r2SCAN predicts that Ba3MoO6 (space group P21/c) has a Vzz at the Mo nucleus of 1.63 ×10²¹ V/m², a η of the EFG at Mo of 0.82, an absolute value of the nuclear quadrupole coupling constant of molybdenum of 0.865 MHz and a highest-frequency Mo NQR line of 0.236 MHz.
r2SCAN predicts that Cu4ScSe4 (space group I-42m) has a real dielectric function ε1(633 nm) of 7.1 and an imaginary dielectric function ε2(633 nm) of 0.55.
r2SCAN predicts that Ag₃In(IO₃)₆ (space group P1̄, no. 2) has an average Bader volume per Ag atom of 21.0 Å3, an average Bader volume per In atom of 11.5 Å3, an average Bader volume per I atom of 15.9 Å3 and an average Bader volume per O atom of 14.9 Å3.
r2SCAN gives NiRh₂Se₄(001) (space group C2/m, no. 12) (terminated by a half-occupied layer of Se over a half-occupied layer of Ni, a half-occupied layer of Se and Rh) a mean of the two principal surface stresses (tension positive) of 1.3 N/m.
r²SCAN+U gives BiMoO₄ (space group Pnc2, no. 30) an occupation n_6s per Bi atom of 1.8, an occupied Bi 6s band center relative to the valence band maximum of -9.28 eV, an occupation n_6p per Bi atom of 1.2, an occupied Bi 6p band center relative to the valence band maximum of -5.48 eV, an occupation n_4d per Mo atom of 3.5 and an occupied Mo 4d band center relative to the valence band maximum of -5.01 eV.
r²SCAN+rVV10 gives GaAlS3 (space group Cmc21) (at 300 K) a frequency at which the normalised accumulated lattice thermal conductivity for 100 nm crystallites reaches 50% of 90 cm^-1 and a frequency at which the normalised accumulated lattice thermal conductivity for 100 nm crystallites reaches 90% of 181 cm^-1.
r2SCAN gives Mn₅Ga₂B₂ (space group Cmce, no. 64) a ΔEf of -0.23 eV per atom.
r²SCAN+rVV10 gives dicobalt silicide (001) [Pnma]/boron(011̄2) [R3̄m], lattice match 2 a shortest distance across the interface of 1.90 Å and an interface dipole Δ of 0.161 eV.
r²SCAN+U predicts that Sr₂FeNpO₆ (space group P2₁/c, no. 14) has an a-axis hole mass mh,a of 2.2 m_0 and a hole effective mass along b of 2.4 m_0.
PET-OMat-S (machine-learned potential) gives Y₆In₂GaP₃ (space group C2/m, no. 12) (biaxially strained by -0.5% in the (010) plane) a wavenumber of the lowest-lying optical phonon at the Brillouin zone centre (negative if imaginary) of 46.70 cm^-1.
r2SCAN predicts that alpha2-Ti₃Ga has a Vzz at the Ti nucleus of -2.38 ×10²¹ V/m², a η of the EFG at Ti of 0.18, an absolute value of the nuclear quadrupole coupling constant of titanium of 14.2 MHz, a highest-frequency Ti NQR line of 3.04 MHz and a Vzz at the Ga nucleus of 0.02 ×10²¹ V/m².
r2SCAN predicts that Mo₂CrSi₂ (space group P4/mbm, no. 127) has a ρ of 7.12 g/cc, a signed distance to the hull of all other phases (positive above) of 89 meV/atom, a cohesion energy of 5.10 eV per atom and a density of states at the Fermi level of 0.41 per eV per atom.
r²SCAN+rVV10 predicts that Ni2SbSe2 (space group P63/mmc) has a 450 nm reflectance of 54 %, a 550 nm reflectance of 48 %, a 633 nm reflectance of 51 % and a 650 nm reflectance of 50 %.
r²SCAN+SOC gives C₂₈H₂₈CdCl₂N₈ (space group P1̄, no. 2) a VB spin splitting of 0.00 meV, a VB spin-splitting coefficient α of 0.00 eV Å, an energy separation of the spin-split conduction bands of 0.00 meV and a k-linear conduction-band spin-splitting coefficient of 0.00 eV Å.
PET-OMat-S (machine-learned potential) predicts that scheelite-type strontium molybdate has a mean phonon thermal conductivity κph at a temperature of 300 K of 2.712 W/m-K, an in-plane (⊥ c) lattice thermal conductivity at 300 K of 2.937 W/m-K, a κL along the c axis at 300 K of 2.264 W/m-K and a κl,avg (300 K, no isotope scattering) of 2.760 W/m-K. In experiments on SrMoO4 (I41/a), the thermal conductivity is 0.041 W/(cm K) (scheelite, single crystal, along c) and the thermal conductivity is 4.04 W/(m K) (in the basal plane, 295 K, quoted from Flournoy and Brixner 1965).
r²SCAN+rVV10 gives C13H18Cl2FeN4O (space group P1) an occupation n_2p per C atom of 2.6, an occupied C 2p band center relative to the valence band maximum of -7.03 eV, an occupation n_2p per O atom of 4.7, an occupied O 2p band center relative to the valence band maximum of -5.90 eV, an occupation n_3p per Cl atom of 5.7 and an occupied Cl 3p band center relative to the valence band maximum of -3.49 eV.
r2SCAN predicts that Heusler Fe2TiSn (space group Fm-3m) has an interband imaginary permittivity ε″ at 0.5 eV of 54, an interband imaginary permittivity ε″ at 0.75 eV of 38, an interband imaginary permittivity ε″ at 1 eV of 35, an interband imaginary permittivity ε″ at 1.25 eV of 24, an interband imaginary permittivity ε″ at 1.5 eV of 20 and an interband imaginary permittivity ε″ at 2 eV of 15.
r2SCAN predicts that Pt3ZnSi5 (space group C2/c) has an occupation n_5d per Pt atom of 8.9, a band center ε_5d − EF of occupied Pt states of -5.05 eV, an occupation n_3d per Zn atom of 10, a band center ε_3d − EF of occupied Zn states of -7.59 eV, an occupation n_3p per Si atom of 2.8 and a band center ε_3p − EF of occupied Si states of -4.54 eV.
r2SCAN gives VW₂Ir₉ (space group P4/mmm, no. 123) a net magnetization of 0.058 T and an electron spin polarisation at εF of 31 %.
r2SCAN predicts that Mg2Rh3Zn (space group Cmmm) has a single-crystal elastic constant C11 of 249 GPa, a single-crystal elastic constant C12 of 75.6 GPa, a single-crystal elastic constant C13 of 111 GPa, a single-crystal elastic constant C22 of 251 GPa, a single-crystal elastic constant C23 of 115 GPa and a single-crystal elastic constant C33 of 212 GPa.
a fit to the RPA's screening (on r²SCAN's bands) gives As2Te2S (space group R-3m) a screening wave vector of 1.22 Å⁻¹.
r2SCAN predicts that Hf3Rh2Zn3 (space group P-62m) has a width of the hyperbolic frequency range of 0.00 eV and an average interband ε₂ between 800 and 2500 nm of 57.
r2SCAN gives ZrZnGe2 (space group P4/nmm) an average interband ε₂ between 800 and 2500 nm of 38.
r²SCANh predicts that IrAsTe (space group Pca2₁, no. 29) (uniaxial strain ∥ [010]: -2.25%) has an optical transition energy (median) of 4.451 eV.
r2SCAN predicts that C36 HfZn2 (space group P63/mmc) has an absolute local spin moment on Hf including SOC of 0.62 Bohr magnetons and a net spin moment μS from a spin-orbit calculation of 1.08 μB per formula unit.
HSE06 gives a neutral Ca monovacancy (VCa) in Ca₂Ir₄NiP₃ (space group P4̄m2, no. 115) (simulation box of 30 atoms) a DOS within ~0.4 eV of EF of 0.412 states/eV per atom.
r2SCAN predicts that Y₁₀In₃Bi₃ (space group P6̄2m, no. 189) has a calculated band gap with SOC of 0.00 eV.
r²SCAN+SOC gives CoIrPd (space group Pmmn) an orbital contribution to the Ir magnetic moment with spins oriented along the a axis of 0.048 Bohr magnetons, a Co orbital moment for magnetization along the b axis of 0.094 Bohr magnetons and an Ir orbital moment for magnetization along the b axis of 0.020 Bohr magnetons.
r2SCAN gives Ba₂Mg₄AgIn₃ (space group P4̄m2, no. 115) an average Bader volume per Ba atom of 30.9 Å3, an average Bader volume per Mg atom of 10.5 Å3, an average Bader volume per Ag atom of 36.1 Å3 and an average Bader volume per In atom of 50.9 Å3.
HSE06 gives PtNiCuAl₃ (space group P3m1, no. 156) (uniaxial strain ∥ [11̄00]: -2.4%) a DOS within ~0.2 eV of EF of 0.198 states/eV per atom and an axial stress under uniaxial loading (tensile positive) of -4.697 GPa.
HSE06 gives Na₃In₂Hf₄N₈F (space group P3̄m1, no. 164) a calculated VBM–CBM gap of 3.68 eV.
r²SCAN with HSE06 band edges gives the crystalline MoTiN₂–a-HfO₂ interface, with 7 interfacial O atoms per nm² (remark: a learned potential made the glass; doubtful) a p-type SBH of 2.59 eV.